Simulation summary

Calculations on Ba₃OSn (Imma) with r2SCAN+rVV10 yield a volume of 32.1 Å³/atom. As measured, Ba3OSn (Pm-3m) has a volume of 32.34 Å³/atom (diffraction).

With DFT-r2SCAN, we obtain for IrPtSi (F4̄3m) a volume of 14.9 Å³/atom.

Calculations on Rh₄SbSn (Cmcm) with DFT-r2SCAN yield a volume of 15.9 Å³/atom.

Calculations on In₅La₂Ni₄ (Fmmm) with DFT-r2SCAN yield a volume of 21.2 Å³/atom.

Calculations on C3H5AuClN (P21/m) with HSE06+D3(BJ) yield a volume of 12.4 Å³/atom.

With DFT (LDA), we obtain for Ni₃Ti (Fmmm) a volume of 11.0 Å³/atom. Experimentally, Ni3Ti (P63/mmc) has a volume of 11.67 Å³/atom (diffraction).

Calculations on rock-salt zinc oxide with SCAN yield a volume of 9.7 Å³/atom. As measured, ZnO (P63mc) has a volume of 11.90 Å³/atom (298 K, diffraction).

Calculations on CuMg₃₀MnO₃₂ (P4/mmm) with r2SCAN+U yield a volume of 9.4 Å³/atom.

With DFT-PBEsol, we obtain for Ag2HgGeSSe3 (Cm) (+0.5% biaxial strain in the (001) plane) a volume of 24.9 Å³/atom.

Calculations on Al₈Ba₄O₁₅ (P6₃22) with r2SCANh yield a volume of 15.1 Å³/atom.

Calculations on AgAlCu (P3̄m1) with DFT-HSE06 yield a volume of 14.8 Å³/atom.

With DFT-r2SCAN, we obtain for GeNb₂O₆ (Cc) (spin polarisation off) a volume of 12.7 Å³/atom.